DFT results

1. Ba2SeS in R-3m, No. 166, K_Ba, in the growth that favours it most: r²SCAN+rVV10 with HSE06 band edges (remark: further charges may be stable) formation energy E_f of the defect with charge +1 for a Fermi level at the top of the valence band 1.64 eV, formation energy E_f of the defect with charge 0 for a Fermi level at the top of the valence band 0.96 eV, formation energy E_f of the defect with charge -1 for a Fermi level at the top of the valence band 1.40 eV
2. HfZrO4 in Pc, No. 7, Y_Zr–W_Hf complex, an ordered alloy: DFT (r2SCAN) (remark: some electrons of W_Hf–Y_Zr(-4) may be the host's own) (3−/4−) transition level above the valence band 4.33 eV
3. Sr2Rh3Sn in R-3m, No. 166: DFT (r2SCAN) EFG V_zz (Sn) -12.1 ×10²¹ V/m², (V_xx − V_yy)/V_zz at the Sn site 0.00
4. Li5US5 in C2/m, No. 12: DFT (r2SCAN) E_above_hull 29 meV/atom, atomization energy per atom 4.10 eV/atom, crystallographic density D_x 3.26 g/cm³, ΔE_f with SOC -1.553 eV/atom
5. V2O in P-3m1, No. 164: LDA+U density of states N(E) averaged over approximately E_F ± 0.2 eV 0.601 states/eV per atom, ⟨v_F⟩ 2.751 10⁵ m/s
6. Mo2Te3Se in P-6m2, No. 187: r²SCAN+rVV10 average Bader volume per Mo atom 15.6 Å^3, average Bader volume per Te atom 29.6 Å^3, average Bader volume per Se atom 26.0 Å^3
7. K2(OH)Br in P2_1/m, No. 11, free carriers (electrons): HSE06 + spin-orbit coupling Seebeck coefficient (1e+18 cm⁻³ doping, 900 K) -527 uV/K, Seebeck coefficient (1e+19 cm⁻³ doping, 900 K) -330 uV/K, Seebeck coefficient (1e+20 cm⁻³ doping, 900 K) -150 uV/K
8. AuIn5S8 in F-43m, electrons: r²SCAN + spin-orbit coupling (remark: The undoped crystal's own electrons and holes change the coefficient by 10 μV/K or more up to 10¹⁸ per cm³ at 300 K, up to 10¹⁹ at 600 K and up to 10¹⁹ at 900 K, and the second set's often at heavier doping and lower temperature too. Those values hang on the gap, and on giving electrons and holes the same relaxation time. r2SCAN usually makes a gap too narrow. HSE06 gives these bands a gap of 0.56 eV) maximum S²σ/τ at 300 K 1.1 ×10¹⁰ W/(m K² s), maximum S²σ/τ at 600 K 3.1 ×10¹⁰ W/(m K² s), maximum S²σ/τ at 900 K 5.6 ×10¹⁰ W/(m K² s)
9. Co2PtNi2Al5 in P4/mmm, No. 123: MACE-MPA-0 (machine-learned potential) average volume per atom 12 Å³ per atom
10. amorphous Si0.51B0.37P0.12Ox: r²SCAN+rVV10 (remark: a learned potential made the glass) c_v (harmonic, 500 K) 1.03 J g⁻¹ K⁻¹, c_v (harmonic, 600 K) 1.11 J g⁻¹ K⁻¹
11. β-Si3N4, Hf_Si–B_Si complex: hybrid DFT (HSE06) magnetic moment (q = 0) 1 Bohr magnetons, magnetic moment (q = -1) 0 Bohr magnetons
12. cubic Y2O3 in Ia-3, No. 206, Ge_Y–F_O complex: hybrid DFT (HSE06) magnetic moment (q = +2) 0 Bohr magnetons, magnetic moment (q = 0) 0 Bohr magnetons, magnetic moment (q = -1) 1 Bohr magnetons, magnetic moment (q = -2) 0 Bohr magnetons
13. In2CuGa3O6 in C2/m, No. 12: DFT (r2SCAN) density of states N(E) averaged over approximately E_F ± 0.4 eV 0.205 states/eV per atom
14. KNa2Cl3 in P-3m1: DFT (r2SCAN) valence-band hole effective mass within the ab plane 4.8 mₑ, m*_h,∥c 3.8 mₑ
15. sinoite (Si2N2O), O_N–O_N complex: hybrid DFT (HSE06) (remark: the host may rearrange around O_N–O_N(-1)) association energy for (O_N–O_N)[−] formed from O_N[−] + O_N[0] (positive = bound) 1.47 eV
16. TlMnNpSe3 in P2_1/m, No. 11: r²SCAN+rVV10 density-of-states mass of conduction electrons 4.5 mₑ, conduction-band effective DOS at 300 K 2.4e+20 per cm³, spacing of the two lowest conduction bands in the spin channel of the CBM 0.00 eV, hole effective mass m_p* 2.6 mₑ, m*_DOS,h 2.9 mₑ, N_V (300 K) 1.2e+20 per cm³
17. Ca10LiIn in P-1, No. 2: vdW-DF-cx (remark: doubtful: it includes the strain energy of another functional's geometry) formation energy -0.1 eV/atom
18. YCu5Au7 in Imm2, No. 44: DFT (r2SCAN) CIELAB lightness L* 82, CIE a* 5, b* (CIELAB color) 8, chroma C* 9
19. BaSe2S in P-42_1m, No. 113: hybrid DFT (HSE06) computed E_g^dir 2.02 eV
20. MgAl2Te2Se2 in P1: r²SCAN+rVV10 (remark: without LO-TO splitting) top zone-centre optical mode 365 cm^-1
21. C1b MnAuSb: DFT (r2SCAN) number of electrons in occupied 3d states per Mn atom 5.6, Mn 3d-band center vs. E_F (occupied states) -3.26 eV, number of electrons in occupied 5d states per Au atom 9.7, Au 5d-band center vs. E_F (occupied states) -4.65 eV, number of electrons in occupied 5s states per Sb atom 1.8, Sb 5s-band center vs. E_F (occupied states) -9.66 eV
22. AgGaTe2 in I-42d, Au substituting for Ag, 1 in 8: MACE-MPA-0 (machine-learned potential) substitution energy 0.2 eV
23. amorphous SiH (1.691 g/cm3): r²SCAN with HSE06's shift (remark: a learned potential made the glass; this method failed a lab check: refractive index) refractive index at a wavelength of 633 nm 2.762
24. Cs2Cd(SeO3)2 in R-3m: DFT (r2SCAN) number of electrons in occupied 2p states per O atom 5.0, occupied O 2p band center relative to the valence band maximum -2.06 eV
25. AgCuAl2S4 in I-42m, Al vacancy, in the growth that favours it most: r²SCAN with HSE06 band edges formation energy E_f of the defect with charge -2 for a Fermi level at the top of the valence band 3.72 eV, formation energy E_f of the defect with charge -3 for a Fermi level at the top of the valence band 5.60 eV
26. Ti3Ni5 in Cmmm, No. 65: DFT (r2SCAN) density of states N(E) averaged over approximately E_F ± 0.2 eV 0.912 states/eV per atom
27. La3Rh2Si4 in C2/m, No. 12: DFT (r2SCAN) elastic constant C46 2.2 GPa
28. HfNi2Si2 in I4/mmm, No. 139, at 15 GPa: r²SCAN-L density of states N(E) averaged over approximately E_F ± 0.2 eV 0.518 states/eV per atom
29. PtNi3Si4 in P2_1/m, No. 11: hybrid DFT (HSE06) (remark: doubtful: it includes the strain energy of another functional's geometry) formation energy -0.6 eV/atom
30. Zn4GaAl in Pmmm: hybrid DFT (HSE06) (remark: doubtful: it includes the strain energy of another functional's geometry) formation energy 0.0 eV/atom
31. LaYbS3 in Pnma: DFT (r2SCAN) average volume per atom 25 Å³ per atom; vs expt.: LaYbS3 (Cmcm): volume = 23.58 Å³/atom (diffraction)
32. Mg2ZnS3 in Cc, No. 9, S_Zn: r²SCAN with HSE06 band edges unpaired-spin count for q = +2 0.00, unpaired-spin count for q = +1 1, unpaired-spin count for q = 0 0.00, unpaired-spin count for q = -1 1, unpaired-spin count for q = -2 0.00